First-principles data

CrZn3P4 in P-1 by r2SCAN+rVV10 => volume per atom 16.8 Å^3/atom
Cd2ZnSe3 in I212121 by optPBE-vdW => volume per atom 25.0 Å^3/atom
MgSiP2 in Pna21 by r2SCAN => volume per atom 21.0 Å^3/atom; vs measured: MgSiP2 (I-42d): volume 20.65 Å³/atom (diffraction)
Zn2Fe2Ba2As3P in P4mm by r2SCAN => volume per atom 21.7 Å^3/atom
In2Lu2SeS5 in Cm by r2SCAN+D3(BJ) => volume per atom 25.1 Å^3/atom
SnAl2Te in I-42d by LAK => volume per atom 31.7 Å^3/atom
Na2TbWO4(PO4) in Ibca by r2SCAN => volume per atom 14.5 Å^3/atom
Ba2PuO6H in P1 by r2SCAN+U => volume per atom 16.1 Å^3/atom
GaAl2InAs2P2 in Pmm2 by HSE06 => volume per atom 22.8 Å^3/atom
Fe3MoSi2 in P4/mmm by MACE-MPA-0 (machine-learned potential) => volume per atom 11.0 Å^3/atom
ThTe in Pm-3m by r2SCAN+rVV10 => volume per atom 28.4 Å^3/atom; vs measured: volume 28.27 Å³/atom (diffraction)
Zn3MgSe3Te in Imm2 by HSE06 => volume per atom 25.4 Å^3/atom
CuPtRhNb in I-4m2 by r2SCAN => volume per atom 14.5 Å^3/atom
RuMnLaP2 in I-4m2 by MACE-MPA-0 (machine-learned potential) => volume per atom 16.8 Å^3/atom
ZrBaN2 in R-3m by PBEsol => volume per atom 15.6 Å^3/atom
Rh5CoW2 in Amm2 by r2SCAN => volume per atom 13.7 Å^3/atom
LaYGa2Zn2 in P-3m1 by PBEsol => volume per atom 20.9 Å^3/atom
LaAg2Ca in Fm-3m by HISS => volume per atom 27.4 Å^3/atom
InKSb in C2/m by r2SCAN+rVV10 => volume per atom 35.6 Å^3/atom
Ta2WMoN4 in P3m1, at 8 GPa by PET-OMAD-S (machine-learned potential) => volume per atom 10.0 Å^3/atom
Zn7Nb6 in R-3m by PBEsol => volume per atom 15.1 Å^3/atom
MnAuS2 in R-3m by r2SCAN => volume per atom 20.1 Å^3/atom
C8H26Al2N4 in P-1, ε_biax = +2% in the (001) plane by HSE06+D3 => volume per atom 8.5 Å^3/atom
TaNi3 in Pm-3n by rev-vdW-DF2 => volume per atom 12.4 Å^3/atom; vs measured: TaNi3 (Pmmn): volume 12.22 Å³/atom (diffraction)